formula	symmetry	system	method	remark	volume [Å³/atom]	lab value
Sc₂Cu₂Zn₁₅	#166	-	r²SCAN	-	14.6	-
TiNi3	I4/mmm	-	PET-OMat-S (machine-learned potential)	-	11.7	TiNi3 (P63/mmc): volume = 11.67 Å³/atom (diffraction)
SrPtGe₃	#107	-	WC	-	20.4	-
Ag₂MgMnO₄	#10	-	r2SCAN+U	-	11.8	-
Ba2FePtO6	Fm-3m	-	r2SCAN+U	-	13.1	-
Sr₂MnSn₂O₈	#12	-	r2SCAN+U	-	14.0	-
Ba₃ZnAs₂O	#123	at 1 GPa	r²SCAN	-	32.4	-
Nb5Sb4	I4/m	-	r²SCAN	-	21.5	volume = 21.02 Å³/atom (diffraction)
CaHf(BO3)2	R-3	-	r²SCAN	-	11.2	-
calcite CaCO3	R-3c	-	r²SCAN	-	12.3	volume = 12.22 Å³/atom (diffraction)
Y₂OIBr	#12	-	r2SCAN+D3(BJ)	-	27.4	-
Co₄NiPtAl₆	#12	-	HSE06	doubtful	12.2	-
NiCu₂Sn₄	#166	-	MACE-MPA-0 (machine-learned potential)	-	20.1	-
LiY₂Cu₂	#127	-	PET-MAD-S 1.6 (machine-learned potential)	-	21.4	-
YAg	#221	-	PBE	-	24.2	volume = 23.52 Å³/atom (diffraction)
TlBaVO₄	#62	-	r²SCAN	-	17.4	volume = 17.25 Å³/atom (diffraction)
CoCuAl₅	#160	-	PBEsol	-	14.2	-
MgNbRuNi	F-43m	-	r²SCAN	-	14.6	-
Ag₂IBr	#122	-	r2SCAN+rVV10	-	32.0	-
DyNi₂Pb	#225	-	TM	-	16.9	-
Cs₃La(AsO₄)₂	#164	-	r²SCAN	-	20.2	-
Y6ZnSe4	Cmcm	-	r2SCAN+rVV10	-	24.9	-
RuNiAl₂	#123	-	HSE06	-	12.5	-
HgHf₂Ti	#123	-	LDA	-	19.1	-